DFT results

When AgInAl₃ (#107) is calculated with BLYP (remark: doubtful), the density of states within about 0.4 eV of the Fermi level is 0.293 states/eV per atom. When a neutral O vacancy defect (site 1 of 4) in La₅Ir₂O₁₂ (#12) (supercell size: 38 atoms) is calculated with BLYP (remark: doubtful: the average over energy may be far from the value at the Fermi level itself, and can even change the other way), the density of states within about 0.4 eV of the Fermi level is 0.420 states/eV per atom. We ran r2SCAN+SOC on Ir₂ZnAl (#139) and found that its density of states within about 0.4 eV of the Fermi level is 0.320 states/eV per atom. We ran r2SCAN meta-GGA on ScPtCo2 (P4/mmm) (spins up-up-down-down) (remark: doubtful: it relaxed to a cell whose proportions differ from the given one's by over 8%) and found that its density of states within about 0.4 eV of the Fermi level is 0.507 states/eV per atom, its largest spin moment on one atom is 1.683 μB and its energy relative to the parallel start is -10.24 meV per Co atom. We ran GGA-PBEsol on Mn2Ga5 (P4/mbm) (-4.5% biaxial strain in the (001) plane) and found that its density of states within about 0.4 eV of the Fermi level is 0.495 states/eV per atom, its spin polarisation near the Fermi level is -25.82 %, its largest spin moment on one atom is 1.947 μB, its energy relative to the unstrained cell is 59.78 meV/atom and its mean in-plane stress, positive in tension is -16.23 GPa. Experiment gives unstrained Mn2Ga5 (P4/mbm) an ordered moment of 1.777 μB (for Mn, neutron diffraction). When BaAu₂GaGe (#22) is calculated with rev-vdW-DF2, the density of states within about 0.4 eV of the Fermi level is 0.490 states/eV per atom. When a neutral Ti vacancy defect in TiNbSn₄ (#140) (supercell size: 24 atoms) is calculated with GGA-PBEsol, the density of states within about 0.4 eV of the Fermi level is 0.604 states/eV per atom. We ran HSE06 hybrid DFT on TiTa₃Si₂C₆ (#156) and found that its density of states within about 0.4 eV of the Fermi level is 0.178 states/eV per atom.